Formula, Space group, Case, Method, Remark, Result, lab value
LaZr2F11, Ibam, -, r2SCAN, -, lanthanum phonon band centre 147 cm-1; zirconium phonon band centre 259 cm-1; fluorine phonon band centre 278 cm-1, -
Ta4AlTe8, "F-43m, no. 216", -, r2SCAN+rVV10, -, Al 3p orbital occupancy per atom 1.8; Ta 5d orbital occupancy per atom 4.0; centroid of the occupied Ta 5d PDOS (E_F = 0) -2.63 eV; Te 5s orbital occupancy per atom 1.7; centroid of the occupied Te 5s PDOS (E_F = 0) -11.89 eV; Te 5p orbital occupancy per atom 4.3, -
monolayer ZrSe2 on Nb2CS2, -, -, r2SCAN+rVV10 with HSE06 band edges, "this method failed a lab check: a barrier's change between two contacts, against spectra", Schottky barrier height for electrons 0.732 eV; Schottky barrier height for holes 0.31 eV, -
KGd3S4F2, P-3m1, -, "PBEsol ΔSCF, scaled to measurement", -, estimated energy of the first Ce³⁺ 4f–5d absorption band 2.71 eV, -
nitrogen trifluoride (NF3), "R3m, no. 160", (02-21)-oriented surface, r2SCAN+rVV10, -, surface energy 0.1 J/m^2, -
AlZr2Sb2, "P2_1, no. 4", -, r2SCAN+rVV10, -, volume per atom 22 Å³/atom, -
Nb3Ga2/InAs(100) interface, -, -, r2SCAN, -, interface energy 0.57 J/m^2, -
ZrCu2Tl2Se4, "C2/m, no. 12", -, r2SCAN shifted to the HSE06 gap, -, calculated absorption edge offset above E_g 0.03 eV; optical absorption edge at 10 μm⁻¹ (direct transitions only) 2.07 eV; optical absorption coefficient for vertical transitions at a wavelength of 589 nm 13 per μm; limiting efficiency of a 0.5-micrometre-thick solar cell based on the direct absorption spectrum 23.1 %, -
CsDyMnBr6, P312, -, r2SCAN+U+rVV10, -, d_NN(Mn–Br) 2.70 Å; d_NN(Dy–Br) 2.79 Å; d_NN(Cs–Br) 3.56 Å, -
HfRh4Si2, Pnma, -, r2SCAN, -, PDOS(E_F) of hafnium 5d orbitals per eV per atom of Hf 0.58; PDOS(E_F) of rhodium 4d orbitals per eV per atom of Rh 0.42; PDOS(E_F) of silicon 3p orbitals per eV per atom of Si 0.20, -
Co12Nd2P7, "P-6, no. 174", -, r2SCAN, -, PDOS(E_F) of neodymium 5d orbitals per eV per atom of Nd 0.36; PDOS(E_F) of cobalt 3d orbitals per eV per atom of Co 0.44; PDOS(E_F) of phosphorus 3p orbitals per eV per atom of P 0.20, -
Cu2RbCs2F7, "I4/mmm, no. 139", -, r2SCAN+U, -, d_NN(Cu–F) 1.89 Å; d_NN(Rb–F) 2.88 Å; d_NN(Cs–F) 2.97 Å, -
FeI2Br, "Imm2, no. 44", -, HSE06, -, calculated smallest direct gap 1.70 eV; calculated band gap with SOC 1.42 eV, -
AuLaBaTeSe2, "Cmcm, no. 63", -, HSE06 with spin–orbit coupling, -, "Seebeck coefficient along a at zero doping and T = 900 K 36 μV/K; S_b (undoped, 900 K) -854 μV/K; thermoelectric power of the undoped crystal parallel to the c axis at 900 K 303 μV/K", -
RbNpI4, P-1, -, r2SCAN+rVV10, -, conduction-band effective mass 16.00 m_e, -
"GaAs/Al0.25Ga0.75As0.0625P0.9375 heterojunction, strained to GaAs (001)", -, -, HSE06 with spin–orbit coupling, -, CBO (Al0.25Ga0.75As0.0625P0.9375 − GaAs) -0.00510 eV; VBO (GaAs − Al0.25Ga0.75As0.0625P0.9375) 0.405 eV; calculated band gap of GaAs 1.30 eV; calculated band gap of Al0.25Ga0.75As0.0625P0.9375 1.70 eV, -
"amorphous TiO2–BaO (59 mol% TiO2, 41 mol% BaO)", -, -, r2SCAN+rVV10, a learned potential made the glass, ⟨Z*⟩ of Ba 2.83 e; ⟨Z*⟩ of O -2.29 e; ⟨Z*⟩ of Ti 4.20 e, -
Zn5Ca, "Cmcm, no. 63", -, r2SCAN, -, average QTAIM charge of Ca 1.39 e; average QTAIM charge of Zn -0.28 e, -
lime (calcium oxide), -, -, GW (G0W0@r2SCAN), -, calculated smallest direct gap 6.90 eV; QP weight at the VBM 0.77; quasiparticle renormalization factor Z at the CBM 0.84, "smallest direct gap = 6.88 eV (NaCl structure, 2 K, at X)"
Sn3Th5, "P6_3/mcm, no. 193", -, r2SCAN, -, real part ε_1 of the complex permittivity for 633 nm light -1.5; imaginary part of the dielectric function at 633 nm 23, -
Sc4BBr5, C2/m, -, r2SCAN, -, real part ε_1 of the complex permittivity for 633 nm light 4.1; imaginary part of the dielectric function at 633 nm 6.1, -
KTaO3/K0.5Na0.5Ta0.25Nb0.75O3 on SrTiO3(001), -, -, a dielectric-dependent hybrid with spin–orbit coupling, -, VBO (KTaO3 − K0.5Na0.5Ta0.25Nb0.75O3) -0.169 eV; calculated band gap of KTaO3 3.854 eV; calculated band gap of K0.5Na0.5Ta0.25Nb0.75O3 3.276 eV, -
BiNiLa (100) surface, "F-43m, no. 216", "top layer a half-occupied layer of Ni, then LaBi, from the bulk band edges", HSE06, -, conduction band minimum below the vacuum level 3.1 eV, -
MAX-phase chromium aluminum carbide, -, "neutral V_{C}, at the C-rich extreme", r2SCAN, -, formation energy before relaxation 1.12 eV; Δμ_tot 3.4 Bohr magnetons, -
NbLa2AsO8, "I-4m2, no. 119", +2% equibiaxial strain in (100), G0W0+BSE, doubtful, E_b^exc of the direct-exciton ground state 1.045 eV; energy of the lowest optically active exciton 6.164 eV; n at 589 nm including e–h interaction 1.889, -
Cs3PuO4(OH)2·3H2O (111) surface, "C2/c, no. 15", "top layer H (out of OH), then O (out of OH), H (out of OH), CsH, H, O (out of OH) and H", r2SCAN, -, site-projected magnetic moment of the outermost Pu atoms 0.95 Bohr magnetons, -
SnCuPd2, "P4/mmm, no. 123", "In_{Sn}, 1-in-8 replacement", HSE06, -, ΔE_sub -0.2 eV, -
trirutile-type nickel tantalate, -, -, HSE06, -, T_Debye 504 K, -
TaPt9Cu2, P4/mmm, -, r2SCAN, -, average volume of tantalum atoms by Bader partitioning 11.3 Å^3; average volume of platinum atoms by Bader partitioning 16.3 Å^3; average volume of copper atoms by Bader partitioning 10.2 Å^3, -
RhGaSe3, "Pnma, no. 62", -, r2SCAN+rVV10, -, E_hull 9 meV/atom; cohesive energy of the solid 3.99 eV per atom; D_calc 5.78 g/cm3, -
As2SO6, P21212, "Al on As's site, in the growth that favours it most", r2SCAN+rVV10 with HSE06 band edges, further charges may be stable, formation energy in the 0 charge state with the Fermi level at the valence band maximum 2.42 eV; formation energy in the -1 charge state with the Fermi level at the valence band maximum 6.14 eV; formation energy in the -2 charge state with the Fermi level at the valence band maximum 10.58 eV, -
NiCrV4O12, P1, -, r2SCAN+U, -, average second-order on-site IFC of Ni atoms 159 N/m; average second-order on-site IFC of Cr atoms 288 N/m; average second-order on-site IFC of V atoms 672 N/m; average second-order on-site IFC of O atoms 239 N/m, -